Simulation summary

tetragonal Cu3 Ta1 [P4/mmm, tetragonal] / rSCAN / mean atomic volume: 13.2 Å³/atom
Mg3In13 [P4/mmm] / r²SCAN / formation energy from the elements: -0.05 eV/atom
triclinic Fe1 O24 P6 Ti4 [P-1, triclinic], at T = 300 K / r²SCAN+U / third-order force as a percentage of the second-order force for classical thermal displacements: 13 / Γ_4ph as a percentage of Γ_total for heat-carrying phonons: 17 / percentage contribution of tunneling to thermal conductivity: 32
amorphous ZnO-In2O3-SiO2-Ga2O3 (18.6 mol% SiO2, 16.1 mol% In2O3 and 8.1 mol% Ga2O3, balance ZnO) / r²SCAN+rVV10 (remark: a learned potential made the glass) / mean Z*_Ga: 2.83 e / mean Z*_In: 3.20 e / mean Z*_O: -1.97 e / mean Z*_Si: 3.21 e / mean Z*_Zn: 2.13 e
Sc2Cl3 [C2/m] / r²SCAN+rVV10 / minimum Sc–Cl interatomic distance: 2.49 Å
tetragonal Ag4 Al3 Ca2 In1 [P-4m2, tetragonal] / r²SCAN / real permittivity ε′ at 633 nm: -14 / absorptive part ε_2 of the complex permittivity for 633 nm light: 15
cubic Ba2 I1 Na1 O6 [Fm-3m, cubic] / HSE / length of lattice vector a: 8.348 Å / ρ_calc: 5.944 g cm⁻³ / average nearest-neighbor distance ⟨d_NN⟩: 2.132 Å / average distance between Ba and its 12 nearest neighbours: 2.959 Å; vs lab value: a = 8.338 Å (293 K, powder X-ray diffraction)
In5Al2PAs6 [Imm2], Hf substituting for In (site 2 of 5), 1 in 10 / r²SCAN (remark: doubtful) / M_tot per cell: 0.167 μB / max. atomic spin moment m_s: 0.068 μB
tetragonal Co1 Ru1 Si2 Sr1 [I-4m2, tetragonal] / r²SCAN / R(450 nm): 38 % / R(550 nm): 42 % / R(633 nm): 43 % / R(650 nm): 42 %
monoclinic Ir1 O6 Pd1 Sr2 [C2/m, monoclinic] / r²SCAN / average on-site force constant of Sr: 111 N/m / average on-site force constant of Pd: 320 N/m / average on-site force constant of Ir: 671 N/m / average on-site force constant of O: 199 N/m
tetragonal Al2 Cu2 Ni1 Pd1 Ti2 [P-4m2, tetragonal] / r²SCAN / orbital-resolved DOS at E_F for Ti 3d (eV⁻¹ per Ti atom): 0.94 / orbital-resolved DOS at E_F for Ni 3d (eV⁻¹ per Ni atom): 0.42 / orbital-resolved DOS at E_F for Pd 4d (eV⁻¹ per Pd atom): 0.17 / orbital-resolved DOS at E_F for Cu 3d (eV⁻¹ per Cu atom): 0.15 / orbital-resolved DOS at E_F for Al 3p (eV⁻¹ per Al atom): 0.24
Cs4Cu4MgCoAlF24 [P2/m] / r²SCAN+U / compression modulus: 45 GPa
orthorhombic Cs1 Gd1 Te3 Zn1 [Cmcm, orthorhombic] / BLYP / spin moment of gadolinium: 6.88 μB
orthorhombic B2 Ca1 Li4 O6 [Pnnm, orthorhombic], self-trapped electron polaron / r²SCAN / E_ST: 0.70 eV / level position below the CBM: 2.94 eV / structural distortion energy ΔE_dist: 2.24 eV
orthorhombic ordered Hg0.5Cd0.5S [Pmn2_1, orthorhombic], Li_Hg defect / HSE / (+1/-1) transition level above the valence band: 0.36 eV / (+1/-1) transition level below the conduction band: 0.88 eV
trigonal Au1 Co6 In4 Sn1 [P3m1, trigonal] / vdW-DF2 / DOS near E_F (about ±0.4 eV): 1.048 states/eV per atom / spin polarization near the Fermi level: -52.21 % / max. atomic spin moment m_s: 1.634 μB
rhombohedral Ba2PCl(10-14)/cubic BaSnO3(100) heterojunction / r²SCAN+rVV10 with HSE06 band edges / E_v(Ba2PCl) - E_v(BaSnO3): 2.62 eV / E_c(Ba2PCl) - E_c(BaSnO3): 1.85 eV
Sc2O3 [Ia-3], La migration by the interstitial mechanism, bixbyite, charge +3 / r²SCAN / migration barrier for 3D diffusion: 2.77 eV
LaHBrI [R3m], on the lattice of LaFBrI / r²SCAN+D3(BJ) / wavenumber of the lowest-lying optical phonon at the Brillouin zone centre (negative if imaginary): 78.42 cm^-1
double perovskite Ba2CaTeO6 / r²SCAN / hydrogenic donor ionization energy E_D: 35.88 meV / effective Bohr radius of a hydrogenic donor: 11.8 Å / ε_static (point-charge screening): 17.1
rhombohedral RbSmSe2(10-14)/hexagonal MoTe2(0001) heterojunction / r²SCAN+rVV10 with HSE06 band edges (remark: 4f levels left out) / E_v(RbSmSe2) - E_v(MoTe2): -0.0175 eV / E_c(RbSmSe2) - E_c(MoTe2): 1.29 eV
InB4NAs4 [R3m] / PET-MAD-S 1.6 (machine-learned potential) / formation energy from the elements: -0.13 eV/atom
hexagonal Ni17 Y2 [P6_3/mmc, hexagonal] / r²SCAN / n(Y 4d) per atom summed over filled states: 2.3 / band center ε_4d − E_F of occupied Y states: -2.91 eV / n(Ni 3d) per atom summed over filled states: 8.8 / band center ε_3d − E_F of occupied Ni states: -2.19 eV
tetragonal Ga1 Sb1 Y2 Zr2 [I4mm, tetragonal] / r²SCAN / total magnetic moment per atom: 0.46 μ_B/atom